{"compound": "Ba2PdAgAl6", "space_group": "R-3m", "method": "r2SCAN meta-GGA", "mean imaginary dielectric constant ε₂ due to interband transitions at wavelengths of 800 to 2500 nm": 31}
{"compound": "cubic ZrO2(111) deposited on CaCd2Sb2(0001)", "method": "r2SCAN+rVV10 with HSE06 band edges", "valence band step from CaCd2Sb2 to ZrO2 [eV]": -4.49, "conduction band step from CaCd2Sb2 to ZrO2 [eV]": -0.08}
{"compound": "Sc5Ge2Se2", "space_group": "Cmce", "method": "r2SCAN meta-GGA", "enthalpy of formation [eV/atom]": -1.28}
{"compound": "K2Mg3GeAs4", "space_group": "C222", "method": "r2SCAN+rVV10", "enthalpy of formation [eV/atom]": -0.64}
{"compound": "TlSc15Ta16O64", "space_group": "C2", "method": "r2SCAN meta-GGA", "enthalpy of formation [eV/atom]": -3.40}
{"compound": "Ba2CaPd4Bi3", "space_group": "P-4m2", "method": "r2SCAN+rVV10", "first-neighbor distance r(Pd–Bi) [Å]": 2.73, "first-neighbor distance r(Ca–Pd) [Å]": 2.86, "first-neighbor distance r(Ba–Pd) [Å]": 3.55}
{"compound": "IrSbSe", "space_group": "Pca21", "system": "holes", "method": "r2SCAN + spin-orbit coupling", "remark": "The undoped crystal's own electrons and holes change the coefficient by 10 μV/K or more up to 10¹⁸ per cm³ at 900 K, and the second set's often at heavier doping and lower temperature too. Those values hang on the gap, and on giving electrons and holes the same relaxation time. r2SCAN usually makes a gap too narrow. HSE06 gives these bands a gap of 1.55 eV", "Seebeck coefficient S at T = 600 K and doping concentration 1e+18 cm⁻³ [uV/K]": 722, "Seebeck coefficient S at T = 600 K and doping concentration 1e+19 cm⁻³ [uV/K]": 524, "Seebeck coefficient S at T = 600 K and doping concentration 1e+20 cm⁻³ [uV/K]": 328, "Seebeck coefficient S at T = 600 K and doping concentration 1e+21 cm⁻³ [uV/K]": 145}
{"compound": "Sr2Ca4La", "space_group": "P3m1", "method": "r2SCAN meta-GGA", "remark": "metallic, and in good metals electrons carry most of the heat", "bulk-to-shear modulus ratio": 1.84, "longitudinal wave speed c_L [km/s]": 3.44, "shear-wave speed c_s [km/s]": 1.93, "mean sound velocity v_m [km/s]": 2.15, "Debye temperature (Θ_D) [K]": 178, "κ_min [W m-1 K-1]": 0.32}
{"compound": "Cs4Pb3Cl10", "space_group": "I4/mmm", "method": "HSE06 hybrid DFT", "calculated minimum direct band gap [eV]": 2.96, "calculated band-gap energy (incl. SOC) [eV]": 1.86, "calculated direct band gap with SOC [eV]": 1.86}
{"compound": "P63/mmc Ta4AlC3(0001) on P63/mmc WS2(0001)", "method": "r2SCAN+rVV10", "smallest cross-interface atomic separation [Å]": 2.51, "interfacial dipole energy [eV]": 0.465}
{"compound": "BeCdGe2P4", "space_group": "I-4", "system": "missing phosphorus atom", "method": "HSE06 hybrid DFT", "(1+/0) CTL above the VBM [eV]": 0.30, "donor ionization energy (1+/0) [eV]": 1.41, "acceptor ionization energy (0/1-) [eV]": 0.72, "(0/1-) CTL below the CBM [eV]": 1.00}
{"compound": "LaCuSe2", "space_group": "Pmma", "method": "r2SCAN meta-GGA", "enthalpy of formation [eV/atom]": -1.40}
{"compound": "CaGeF6", "space_group": "R-3", "system": "at 300 K", "method": "r2SCAN meta-GGA", "frequency below which phonons contribute 50% of κ_L in 100 nm grains [cm^-1]": 50, "frequency below which phonons contribute 90% of κ_L in 100 nm grains [cm^-1]": 351}
{"compound": "Nb3As", "space_group": "P42/n", "method": "r2SCAN meta-GGA", "volume per atom [Å3/atom]": 17.4, "lab value": "volume = 17.22 Å³/atom (diffraction)"}
{"compound": "C6H18FeHgN4Sb2Se5", "space_group": "P-1", "method": "r2SCAN+rVV10 shifted to the HSE06 gap", "calculated excess of the optical onset over the energy gap [eV]": 0.25, "photon energy at which the direct absorption coefficient reaches 10 μm⁻¹ [eV]": 2.97, "direct contribution to the absorption coefficient at 589 nm [per μm]": 0.00, "maximum theoretical PV efficiency for a 0.5-micrometer-thick absorber (direct absorption only) [%]": 12.3}
{"compound": "Ca3SnF2", "space_group": "Cmcm", "method": "HSE06 + spin-orbit coupling", "σ_a/τ (undoped, 900 K) [×10¹⁸ per Ω m s]": 0.0022, "σ_b/τ (undoped, 900 K) [×10¹⁸ per Ω m s]": 0.00024, "intrinsic c-axis conductivity normalised by the relaxation time τ at 900 K [×10¹⁸ per Ω m s]": 0.0055}